Computed values

Experiment gives undoped AgInO2 (R-3m) a band gap of 2.0 eV. Sb substituting for In in delafossite AgInO2 [R-3m] (25% Sb) was studied in AM05, where its computed largest energy gap near the Fermi level equals 0.905 eV and its computed energy gap between occupied and unoccupied states equals 0.905 eV.
Experiment gives MgBi2O6 (P42/mnm) a band gap of 1.8 eV (approximate, n-type conducting). Within HSE06, a substitutional Zr impurity at the Bi site in MgBi2O6 [P42/mnm] (1 out of 8) is found to have a computed largest energy gap near the Fermi level of 1.392 eV and a computed energy gap between occupied and unoccupied states of 0.000 eV.
In experiments on Cd0.25Zn0.75O (alloy, P63mc), the band gap is 2.46 eV (film, near-band-edge luminescence). Within HSEsol, a substitutional Ag impurity at the Cd site in ordered Cd0.25Zn0.75O [Pmn21] (1 out of 4) (remark: doubtful) is found to have a computed largest energy gap near the Fermi level of 1.063 eV.
post-titanite CaGe2O5 was studied in MGGAC, where its computed largest energy gap near the Fermi level equals 4.250 eV and its computed energy gap between occupied and unoccupied states equals 4.250 eV.